compound & symmetry & case & theory & result & observed \\
\hline
NaAlCrF6 & Pc & - & PBE+U & crystallographic density D_x 3.20 g cm⁻³ & - \\
trigonal ZrNbSi & No. 156 & - & r2SCAN & frequency of the lowest Γ-point optical mode (negative values denote imaginary frequencies) 166.6 1/cm; phonon-limited in-plane resistivity ρ_ab at 300 K 19.89 μΩ cm; 300 K lattice-scattering resistivity along c 44.12 μΩ cm; e-ph coupling constant 0.403; average distance an electron travels between collisions at 300 K 5.443 nm & - \\
monoclinic Tl2MoO2F4 & No. 8 & - & r2SCAN & magnetic moment per atom 0.00 μB/atom & - \\
trigonal Pt2Al3 & No. 164 & +3% (0001) biaxial strain & r2SCAN & bulk resistivity at room temperature 7.3 μΩ cm & - \\
GaSe & - & 2D form, bilayer, one layer rotated by 180°, Se at the hollow site & PBE+D3(BJ) & bilayer binding energy 0.294 J/m^2 & - \\
monoclinic K2NaNi3O6 & No. 10 & - & r²SCAN+U & computed band gap E_g 2.03 eV & - \\
β-LiAl & No. 227 & under uniaxial strain of -1% in the [110] direction & r2SCAN & electronic density of states near the Fermi level (within about 0.2 eV) 0.134 states/eV per atom; strain energy E_s 0.469 meV per atom; stress along the uniaxial loading direction (positive for tension) -1.017 GPa & - \\
fluorite-type PtGa2 & Fm-3m & +3.38% shear strain between [110] and [001] & PBE+SOC & computed band gap E_g 0.00 eV & unstrained PtGa2 (CaF2 type, Fm-3m): band gap 0 eV (a metal, no gap) \\
cubic Mn2RuOs & No. 225 & - & r2SCAN & crystallographic density D_x 12.41 g cm⁻³; energy relative to competing phases 14 meV per atom; cohesive energy per atom 5.31 eV per atom; total DOS at the Fermi energy 0.46 per eV per atom & - \\
beta-Li3Sb & - & -1.6% (001) biaxial strain & HSE06@PBE & computed lowest direct bandgap 3.138 eV & Li3Sb (Fm-3m): smallest direct gap 3.1 eV (film, optical) \\
LiTlGe & F-43m & - & r2SCAN & solar absorptivity of a planar surface 51 %; plasmonic quality factor −ε_1/ε_2 at 250 nm 1.22; spectral reflectance at 250 nm 66 %; T_vis (daylight, 10 nm thick film) 26 %; ΔR between polarizations at 250 nm 0 points; ratio of the second-largest to the largest principal plasma energy 1 & - \\
trigonal BiCoAsO6 & No. 149 & double counting: following, kelvin: 600 & PBEsol+DMFT at 600 K, paramagnetic & paramagnetic bandgap E_g calculated with DMFT 0.0 eV; maximum persistent local magnetic moment along one axis in the paramagnetic state (DMFT) 1.0 Bohr magnetons; largest equal-time local moment ⟨m_z²⟩^(1/2) from dynamical mean-field theory (DMFT) 1.52 Bohr magnetons & - \\
rhombohedral NaLiNb2O6 & No. 146 & - & r2SCAN & high-frequency dielectric constant 4.77; lowest optical phonon frequency at Γ 138 1/cm; highest zone-centre phonon wavenumber with the longitudinal-optical (LO) correction 907 1/cm; mean wavenumber of the polar vibrational modes 196 1/cm & - \\
tetragonal Li6NI2Cl & No. 87 & - & HSE06 & computed band gap E_g 3.62 eV & - \\
MoS2: monolayer MoS2 with 3 H added and 1 S removed, structure 313d01 & - & - & r2SCAN & E − E_initial -0.38 eV & - \\
SrMnO3 & C2/m & - & r2SCAN & computed band gap E_g 1.80 eV & SrMnO3 (4H hexagonal perovskite, P63/mmc): band gap 2.5 eV (film, UV-Vis transmission) \\
orthorhombic LiCuGeS3 & No. 36 & - & r2SCAN & volume 19.3 Å³/atom & - \\
trigonal ZrTiCl & No. 164 & - & vdW-DF-cx & formation energy -0.81 eV per atom & - \\
monoclinic RbTl2Cr3O12 & No. 12 & - & r2SCAN & magnetic moment per atom 0.00 μB/atom & - \\
GeC & - & 2D form, bilayer, 180° twist, C on top of Ge & PBE & computed lowest direct bandgap 2.117 eV & - \\
orthorhombic K2SiO3 & No. 63 & - & r²SCAN+rVV10 & wavenumber of the softest optical phonon 82 1/cm; highest zone-centre phonon wavenumber with the longitudinal-optical (LO) correction 1098 1/cm; summed width of the hyperbolic frequency windows 334 1/cm & - \\
tetragonal Rb3BrI2 & No. 123 & - & HSE06@PBE & computed band gap E_g 4.38 eV & - \\
cubic Zr3Sc & No. 221 & - & revPBE & electronic density of states near the Fermi level (within about 0.2 eV) 1.599 states/eV per atom; avg. Fermi velocity v_F 3.178 10⁵ m/s & - \\
monoclinic ordered Hg0.5Cd0.5S & No. 15 & - & r²SCAN+rVV10 & magnetic moment per atom 0.00 μB/atom & - \\